Task: estimate the r2SCAN+rVV10 with HSE06 band edges result for a Fe(110) contact to LuNbO4(22-1) (remark: this method failed a lab check: a barrier's change between two metals on one substrate).
Answer: n-SBH 1.54 eV and p-SBH 3.66 eV

Q: What does r²SCAN give for tetragonal Ba2CuIn7 (space group P-4m2, no. 115)?
A: The ρλ product along the least favorable axis is 41.9 ×10⁻¹⁶ Ω m².

Q: What does G0W0@PBE give for monoclinic K3Ta2AsS11 (space group Cc, no. 9) (structure relaxed at the r²SCAN level)?
A: The calculated energy gap is 3.1 eV.
Measurements on it find an optical gap of 2.21 eV (powder, electronic absorption spectroscopy).

Q: What does PET-OMat-S+D3(BJ) (machine-learned potential) give for C8H18N2O4 (space group C2/m) (at 2 GPa)?
A: The average volume per atom is 7 Å^3/atom.
Experimentally, C8H18N2O4 (C2/m) at ambient pressure has a volume of 8.38 Å³/atom (298 K, diffraction).

Q: What does r2SCAN+rVV10 give for tetragonal BaMg2As2 (space group I4/mmm, no. 139)?
A: The me* (∥ ab) is 0.32 m_e and the electron effective mass along c is 0.35 m_e.

Q: What does r2SCAN+rVV10 give for platinum incorporated on the palladium sublattice (5-fold site) in rhombohedral MgPd4Sn2 (space group R-3m, no. 166) (site fraction 1/16)?
A: The substitution energy E_sub is 0.0 eV.

Q: What does r²SCAN give for La5Al2Sn (space group I4/mcm)?
A: The calculated band gap with SOC is 0.00 eV.

Q: What does r²SCAN give for tetragonal Na4RuO4 (space group I4/m, no. 87) (remark: the magnetic order is undecided)?
A: The largest atom-resolved magnetic moment is 1.00 Bohr magnetons, the saturation magnetization is 0.00 T and the FM stabilisation energy against the most favourable competing order is 0.0 meV per magnetic atom.

Task: estimate the r²SCAN result for tetragonal Ce2Ni3BeSi4 (space group P-4m2, no. 115).
Answer: ρλ product along the least favorable axis 54.4 ×10⁻¹⁶ Ω m²

Q: What does r2SCAN+U give for Na5MnZr2F15 (space group Cmcm)?
A: The 11 component of the elastic stiffness tensor in Voigt notation is 92.6 GPa, the 12 component of the elastic stiffness tensor in Voigt notation is 29.8 GPa, the 13 component of the elastic stiffness tensor in Voigt notation is 26.4 GPa, the 22 component of the elastic stiffness tensor in Voigt notation is 97.5 GPa, the 23 component of the elastic stiffness tensor in Voigt notation is 40.5 GPa and the 33 component of the elastic stiffness tensor in Voigt notation is 81.7 GPa.

Q: What does r²SCAN give for a (101) slab of orthorhombic CaTa2O6 (space group Pnma, no. 62)?
A: The E_surf is 1.1 J m-2.

Task: estimate the HSE06 + spin-orbit coupling result for electrons in BaTeO4 (space group P21/c).
Answer: peak thermoelectric power factor per relaxation time at 300 K 3.0 ×10¹⁰ W/(m K² s), peak thermoelectric power factor per relaxation time at 600 K 8.1 ×10¹⁰ W/(m K² s) and peak thermoelectric power factor per relaxation time at 900 K 13 ×10¹⁰ W/(m K² s)

Task: estimate the GGA-PBEsol result for triclinic Ba4Sr2Se3Te3 (space group P-1, no. 2).
Answer: hole eff. mass (directional harmonic avg.) 0.416 m_e, shear modulus (VRH average) 21.23 GPa, isotropic Young's modulus in the Voigt–Reuss–Hill (VRH) scheme 53.43 GPa, highest Gamma-point phonon wavenumber of the calculated cell 132.0 cm-1, mixing energy relative to Ba2SeTe and Sr2SeTe in the R-3m structure 11.02 meV/atom and Poisson's ratio νH in the Hill approximation 0.258

Task: estimate the DD-RSH-CAM result for a germanium monovacancy in α-GaGeTe.
Answer: acceptor ionization energy (−1/0) 0.03 eV, transition level ε(−1/0) measured down from the CBM 0.97 eV, transition level ε(−2/−1) measured from the VBM 0.10 eV and transition level ε(−2/−1) measured down from the CBM 0.89 eV

Q: What does MACE-MPA-0+D3(BJ) (machine-learned potential) give for C16H8Br2As2O2 (space group P21/c) (remark: doubtful: the cells may differ in a second way, such as a distortion that only some of them made, so their differences needn't come from the stated change)?
A: The average volume per atom is 14 Å^3/atom.

Q: What does r²SCAN give for stannite Cu2ZnGeTe4 (biaxial ε∥ = -0.5%, (110) plane)?
A: The elastic strain energy is 0.495 meV/atom and the half-trace of the in-plane stress tensor (compression negative) is -0.534 GPa.

Task: estimate the SevenNet-0 (machine-learned potential) result for hexagonal Na6AgAuO2 (space group P-6m2, no. 187).
Answer: bulk modulus B0 16 GPa

Q: What does r2SCAN+rVV10 give for monoclinic Ga3AsTe3 (space group Cm, no. 8)?
A: The centre of gravity of the occupied As 4p states with respect to the Fermi energy is -3.98 eV, the n(Te 5s) per atom summed over filled states is 1.7, the centre of gravity of the occupied Te 5s states with respect to the Fermi energy is -11.63 eV, the n(Te 5p) per atom summed over filled states is 4.2 and the centre of gravity of the occupied Te 5p states with respect to the Fermi energy is -3.25 eV.

Task: estimate the r2SCAN+rVV10 result for BaSrIrGe (space group R3m).
Answer: ρλ product along the least favorable axis 100 ×10⁻¹⁶ Ω m²

Task: estimate the r²SCAN result for monoclinic Cs2K2IrO6 (space group C2/m, no. 12).
Answer: me* (DOS) 7.0 m_e, effective density of states at the conduction band edge at 300 K 4.6e+20 cm⁻³, energy of the next same-spin conduction band above the lowest conduction band 0.00 eV, hole effective mass 16 m_e, effective hole mass for density of states calculations 16 m_e and hole effective density of states (Nv) at 300 K 1.6e+21 cm⁻³

Q: What does r²SCAN give for tetragonal Ta3PdCu (space group I4mm, no. 107)?
A: The absorptive part of the interband relative permittivity at 0.5 eV is 76, the absorptive part of the interband relative permittivity at 0.75 eV is 39, the absorptive part of the interband relative permittivity at 1 eV is 27, the absorptive part of the interband relative permittivity at 1.25 eV is 28, the absorptive part of the interband relative permittivity at 1.5 eV is 19 and the absorptive part of the interband relative permittivity at 2 eV is 23.

Q: What does r2SCAN with HSE06 band edges give for a V3Pt/O-terminated diamond(001) Schottky contact (remark: this method failed its lab check)?
A: The n-SBH is 2.43 eV and the p-SBH is 2.87 eV.

Task: estimate the DFT-LDA result for orthorhombic BeZnS2 (space group Pna21, no. 33).
Answer: CBM effective mass 0.28 m_e

Task: estimate the r2SCAN+rVV10 result for C4H6F4O2 (space group P21/c).
Answer: n(C 2p) per atom summed over filled states 2.3, C 2p-band center vs. VBM (occupied states) -5.32 eV, n(H 1s) per atom summed over filled states 0.6, H 1s-band center vs. VBM (occupied states) -4.81 eV, n(O 2p) per atom summed over filled states 4.7 and O 2p-band center vs. VBM (occupied states) -3.00 eV

Q: What does HSE give for the random-alloy phase of GeSe0.219S1.781 (space group I-42d, no. 122)?
A: The calculated energy gap is 3.2 eV.

Q: What does r²SCAN give for hexagonal V6Ge2P (space group P-62m, no. 189)?
A: The real part of the dielectric function at 633 nm is 2.6 and the imaginary part of the relative permittivity at 633 nm is 31.

Q: What does HSE give for orthorhombic InSb (space group Pmna, no. 53) (uniaxial [001] strain of -3%)?
A: The average volume per atom is 28 Å^3/atom.
As measured, unstrained InSb (F-43m) has a volume of 33.98 Å³/atom (diffraction).

Q: What does r²SCAN give for rhombohedral Sr3Au2In7 (space group R-3m, no. 166)?
A: The average net Bader charge per Sr atom is 1.33 e, the average net Bader charge per Au atom is -0.97 e and the average net Bader charge per In atom is -0.29 e.

Task: estimate the rMS-RPBEl result for cubic NaAu3VTe4 (space group P-43m, no. 215).
Answer: electronic density of states near the Fermi level (within about 0.2 eV) 0.327 states/eV per atom, spin polarization near EF 87.67 % and maximum atom-resolved spin moment 1.478 Bohr magnetons

Task: estimate the r²SCAN result for tetragonal SrMgZn (space group P4/nmm, no. 129).
Answer: average volume per atom 28 Å^3/atom

Task: estimate the r2SCAN+U result for orthorhombic RbBaMnO4 (space group Pnma, no. 62).
Answer: n(Rb 4p) per atom summed over filled states 6.0, Rb 4p-band center vs. VBM (occupied states) -10.00 eV, n(Ba 5p) per atom summed over filled states 5.9, Ba 5p-band center vs. VBM (occupied states) -11.38 eV, n(Mn 3d) per atom summed over filled states 4.8 and Mn 3d-band center vs. VBM (occupied states) -4.37 eV

Q: What does HSE give for Si2SnGe (space group Cc) (+2% uniaxial strain along [001])?
A: The calculated energy gap is 1.0 eV.